* monoclinic Rb₂AcPuTe₄ (P2/m): r2SCAN+rVV10 largest sphere-integrated spin magnetic moment 4.99 μ_B
* orthorhombic copper germanate: r2SCAN+U+rVV10 largest sphere-integrated spin magnetic moment 0.73 μ_B, energy of the most stable non-altermagnetic spin configuration with respect to the most stable altermagnetic one -12 meV per magnetic atom
* rhombohedral Ta₂Mn₃Ir (R-3m): DFT-r2SCAN largest sphere-integrated spin magnetic moment 2.94 μ_B
* VNiP (P-62m): DFT-r2SCAN largest sphere-integrated spin magnetic moment 1.31 μ_B
* tetragonal Rb₂AgCuCl₆ (I4/mmm): r2SCAN+U+rVV10 largest sphere-integrated spin magnetic moment 0.32 μ_B
* Ba2ScUO6 (Fm-3m): r2SCAN+U largest sphere-integrated spin magnetic moment 0.89 μ_B
* cubic TiFeRhSi (F-43m): DFT-r2SCAN largest sphere-integrated spin magnetic moment 1.73 μ_B
* RbCuF5 (P4/mmm): DFT-r2SCAN largest sphere-integrated spin magnetic moment 0.37 μ_B
* tetragonal Sc₆RuAl (I4/mmm): DFT-r2SCAN largest sphere-integrated spin magnetic moment 0.64 μ_B
* Ti2FeAs (P21/m): DFT-r2SCAN largest sphere-integrated spin magnetic moment 1.82 μ_B
* tetragonal CrGeVO₆ (P4₂nm): r2SCAN+U largest sphere-integrated spin magnetic moment 2.33 μ_B, energy of the most stable non-altermagnetic spin configuration with respect to the most stable altermagnetic one -0.6 meV per magnetic atom
* triclinic Li₃Fe₂(PO₄)₂F₂ (P-1): r2SCAN+U largest sphere-integrated spin magnetic moment 4.04 μ_B
* orthorhombic NbCrGe (Pnma): DFT-r2SCAN largest sphere-integrated spin magnetic moment 2.70 μ_B, energy of the most stable non-altermagnetic spin configuration with respect to the most stable altermagnetic one -342 meV per magnetic atom
* tetragonal Ba₂CrSnO₆ (I4/mmm): r2SCAN+U largest sphere-integrated spin magnetic moment 1.72 μ_B
* LaCo2Ga (Pmma): DFT-r2SCAN largest sphere-integrated spin magnetic moment 1.77 μ_B, energy of the most stable non-altermagnetic spin configuration with respect to the most stable altermagnetic one -128 meV per magnetic atom
* NbCrB4 (P6/mmm): DFT-r2SCAN largest sphere-integrated spin magnetic moment 2.39 μ_B
* hexagonal MnAl₅ (P-62m): DFT-r2SCAN largest sphere-integrated spin magnetic moment 2.89 μ_B
* tetragonal TiAu (P4/mmm): DFT-r2SCAN largest sphere-integrated spin magnetic moment 0.80 μ_B [lab value: TiAu (orthorhombic Pmma): ordered moment 0.15 μB (for Ti, neutron diffraction)]
* orthorhombic Bi₂NiO₆ (Pnnm): r2SCAN+U largest sphere-integrated spin magnetic moment 1.64 μ_B, energy of the most stable non-altermagnetic spin configuration with respect to the most stable altermagnetic one -5.3 meV per magnetic atom
* Tl3Re2OBr10 (I4/mmm): r2SCAN+rVV10 largest sphere-integrated spin magnetic moment 0.98 μ_B
* orthorhombic MoFeB (Pmma): DFT-r2SCAN largest sphere-integrated spin magnetic moment 2.11 μ_B, energy of the most stable non-altermagnetic spin configuration with respect to the most stable altermagnetic one -49 meV per magnetic atom
* tetragonal Ir₂CrGe (I4/mmm): DFT-r2SCAN largest sphere-integrated spin magnetic moment 2.67 μ_B
* Mn2PtSb6 (P-31m): DFT-r2SCAN largest sphere-integrated spin magnetic moment 3.37 μ_B
* tetragonal Cr₅SiB₂ (I4/mcm): DFT-r2SCAN largest sphere-integrated spin magnetic moment 1.62 μ_B, energy of the most stable non-altermagnetic spin configuration with respect to the most stable altermagnetic one -19 meV per magnetic atom